formula, space group, experiment, method, result
BiCu2GaSe4, "I-42m, no. 121", -, r2SCAN+rVV10 shifted to the HSE06 gap, calculated offset of the absorption onset above the band gap 0.87 eV; direct optical absorption onset E_onset at 10 μm⁻¹ 2.19 eV; direct-transition absorption coefficient α(589 nm) 7.6 per μm; ideal solar cell efficiency for a 0.5 μm thick absorber with direct absorption only 11.0 %
magnesite (MgCO3), R-3c, "shear modulus 67.93 GPa (calcite type, 298 K, Hill average of single-crystal stiffnesses, ultrasonic pulse), Young's modulus 169.7 GPa (magnesite), Poisson's ratio 0.247 (magnesite), C11 259 GPa (ultrasonic), C12 75.6 GPa (ultrasonic), C13 58.8 GPa (magnesite)", BEEF-vdW, modulus of elasticity in shear (isotropic) 62.4 GPa; effective isotropic Young modulus Y 155 GPa; ν_iso 0.242; stiffness matrix element C11 234 GPa; stiffness matrix element C12 66.5 GPa; stiffness matrix element C13 48.0 GPa
FrAgF5, "Immm, no. 71", -, DFT-r2SCAN, separation of the two highest valence bands in the VBM spin channel 0.75 eV
BaLa2S4, "I-42d, no. 122", -, r2SCAN+rVV10, occupation n_5p per Ba atom 6.0; barycentre of the filled part of the Ba 5p band referenced to the valence band edge E_v -11.57 eV; occupation n_5d per La atom 1.8; occupation n_4f per La atom 0.2; barycentre of the filled part of the La 4f band referenced to the valence band edge E_v -1.22 eV; occupation n_3p per S atom 4.9